When amorphous GeSbSe (atomic ratio Ge:Sb:Se = 12:51:37) is calculated with r2SCAN with HSE06's shift (remark: a learned potential made the glass), the refractive index at 1550 nm is 4.565.
We ran r2SCAN+U shifted to the HSE06 gap on monoclinic Cs2KMn3F12 in C2/c and found that its onset of direct absorption at 1 per μm is 3.71 eV, its calculated onset above band gap is 0.00 eV, its onset of direct absorption at 10 per μm is 3.98 eV, its direct absorption at 589 nm is 0.00 per μm and its efficiency of an ideal solar cell 0.5 μm thick by direct absorption is 0.5 %.
When rhombohedral Y2NS in R3m is calculated with r2SCAN meta-GGA, the volume is 18.0 Å³/atom.
When cubic TaAl7 in Fm-3m is calculated with r2SCAN meta-GGA, the volume is 16.0 Å³/atom.
We ran r2SCAN meta-GGA on orthorhombic Ca2BiO4 in Pbam and found that its energy of formation is -2.33 eV/atom.
When the (10-2) surface of monoclinic cobalt monosilicide in P21/c (no spin) is calculated with r2SCAN meta-GGA, the surface energy is 1.97 J/m2.
We ran r2SCAN meta-GGA on orthorhombic TmFe4Si2 in Pnnm (remark: 4f levels left out) and found that its calculated band gap is 0.00 eV.
When electron transport in monoclinic Ca4SnSe5 in C2/m is calculated with r2SCAN with spin–orbit coupling, the Seebeck coefficient at 600 K (doping 1e+18 per cm³) is -596 μV/K, the Seebeck coefficient at 600 K (doping 1e+19 per cm³) is -398 μV/K, the Seebeck coefficient at 600 K (doping 1e+20 per cm³) is -209 μV/K and the Seebeck coefficient at 600 K (doping 1e+21 per cm³) is -63 μV/K.
We ran r2SCAN+rVV10 on monoclinic K2InP2S7 in C2/m and found that its highest phonon frequency is 637 cm-1 and its highest longitudinal phonon frequency at gamma is 636 cm-1.
We ran r2SCAN meta-GGA on LaScW2C3 in Cm and found that its absorption of a small sphere in water (400 to 700 nm) is 16 μm²/μm³ and its absorption of a small sphere in water (700 to 1350 nm) is 5.8 μm²/μm³.
When rhombohedral Ni3Zn3Ga in R-3m is calculated with r2SCAN meta-GGA, the nearest neighbours (Ni–Ga) is 2.44 Å and the nearest neighbours (Ni–Zn) is 2.44 Å.
We ran r2SCAN+rVV10 on rhombohedral SrYSe2 in R-3m and found that its permittivity at 633 nm (ε1) is -0.08 and its permittivity at 633 nm (ε2) is 1.3.
When orthorhombic MnFe4PdCo2 in Pmmm is calculated with PBEsol+DMFT, the largest lasting moment of a d shell in the paramagnet is 2.568 μB and the largest instantaneous moment of a d shell is 3.063 μB.
We ran r2SCAN meta-GGA on rhombohedral Zr2BeBN in R-3m and found that its phonon-limited resistivity at 300 K is 12.3 μΩ cm.
When Cs11BaYZr5As12 in P1 is calculated with an independent-particle absorption spectrum (r2SCAN, shifted to HSE06's gap), the calculated height of the onset of absorption above the band gap is 0.09 eV.
We ran r2SCAN meta-GGA on YPd8In2 in C2/m and found that its colour CIELAB (L*) is 79, its colour CIELAB (a*) is 1, its colour CIELAB (b*) is 4 and its colour CIELAB (C*) is 4.
When the (100) surface of orthorhombic WMnB in Pnma (B termination above Mn) is calculated with r2SCAN meta-GGA, the moment within spheres of topmost atoms (Mn) is 3.18 μB.
We ran DFT (PBEsol) on triclinic Cs2PbO2 in P-1 and found that its volume is 27.8 Å³/atom.
When orthorhombic dicobalt silicide in Pnma is calculated with DFT (PBEsol), the lattice constant a is 4.807 Å, the lattice constant b is 3.670 Å and the lattice constant c is 6.973 Å. In experiments on Co2Si (Pnma), a = 4.906, b = 3.729, c = 7.09 Å (powder, Guinier X-ray diffraction, on the paper's own axes).
We ran PBEsol on HSE06 bands with spin–orbit coupling on electrons in PtS in P42/mmc (remark: Along at least one direction, the mobility isn't converged) and found that its drift mobility at 300 K (a) is 280 cm²/(V s) and its drift mobility at 300 K (c) is 670 cm²/(V s).
We ran r2SCAN meta-GGA on cubic Y12Ni6Bi in Im-3 and found that its volume is 24.6 Å³/atom.
We ran HSE06 fit to orders on tetragonal Ba3CrO5 in I4/mcm (transition: Néel) and found that its mean-field Néel temperature by the fit to orders in HSE06 is 5 K, its Curie-Weiss temperature by the fit to orders in HSE06 is -2 K, its magnon bandwidth by the fit to orders in HSE06 is 2 meV and its magnon speed by the fit to orders in HSE06 is 0.85 km/s.
When tetragonal CuAlGeSe4 in I-4 is calculated with r2SCAN meta-GGA, the electrons per atom (filled shells, Cu 3d) is 9.8, the band centre from the valence band top (filled shells, Cu 3d) is -1.37 eV, the electrons per atom (filled shells, Al 3p) is 1.7, the electrons per atom (filled shells, Ge 4s) is 1.3, the band centre from the valence band top (filled shells, Ge 4s) is -9.64 eV and the electrons per atom (filled shells, Ge 4p) is 2.2.
When tetragonal LaPt5Al2 in I4/mmm is calculated with SG4, the lowest optical phonon at the zone centre (negative if imaginary) is 71.45 cm⁻¹.